Calculated properties

LiFeAs (lithium iron arsenide) (space group P4/nmm, no. 129) by r²SCAN => dω/dP of the highest-frequency phonon 14.1 cm-1/GPa, γ$_i$ of the highest-frequency mode 2.15, γ$_{min}$ for phonon modes with ω ≥ 50 cm-1 0.7, volumetric elastic modulus 51 GPa [observed: bulk modulus 57.3 GPa (powder, X-ray diffraction in a helium-loaded diamond anvil cell)]
alpha-diiron trioxide by r²SCAN+U => dω/dP of the highest-frequency phonon 4.3 cm-1/GPa, γ$_i$ of the highest-frequency mode 1.39, γ$_{min}$ for phonon modes with ω ≥ 50 cm-1 0.88, volumetric elastic modulus 215 GPa [observed: bulk modulus 228 GPa (haematite, 298 K, K' fixed at 4.0)]
ZnSc$_2$S$_4$ thiospinel by r²SCAN => dω/dP of the highest-frequency phonon 7.5 cm-1/GPa, γ$_i$ of the highest-frequency mode 1.63, γ$_{min}$ for phonon modes with ω ≥ 50 cm-1 -0.6, volumetric elastic modulus 82 GPa
HfGeSe (space group P4/nmm, no. 129) by r²SCAN => dω/dP of the highest-frequency phonon 2.6 cm-1/GPa, γ$_i$ of the highest-frequency mode 1.37, γ$_{min}$ for phonon modes with ω ≥ 50 cm-1 1.0, volumetric elastic modulus 117 GPa
BaLuCuFeO$_5$ (space group P4mm, no. 99) by r²SCAN+U => dω/dP of the highest-frequency phonon 3.5 cm-1/GPa, γ$_i$ of the highest-frequency mode 0.55, volumetric elastic modulus 99 GPa
CuGa$_3$As$_2$Se$_2$ (space group P-4m2, no. 115) by r²SCAN => dω/dP of the highest-frequency phonon 4.2 cm-1/GPa, γ$_i$ of the highest-frequency mode 1.06, γ$_{min}$ for phonon modes with ω ≥ 50 cm-1 -0.8, volumetric elastic modulus 71 GPa
alpha-triberyllium dinitride by r²SCAN => dω/dP of the highest-frequency phonon 4.7 cm-1/GPa, γ$_i$ of the highest-frequency mode 1.07, γ$_{min}$ for phonon modes with ω ≥ 50 cm-1 0.23, volumetric elastic modulus 227 GPa
ordered W$_{0.75}$Mo$_{0.25}$ (space group Immm, no. 71) by r²SCAN => dω/dP of the highest-frequency phonon 1.5 cm-1/GPa, γ$_i$ of the highest-frequency mode 1.82, γ$_{min}$ for phonon modes with ω ≥ 50 cm-1 1.0, volumetric elastic modulus 307 GPa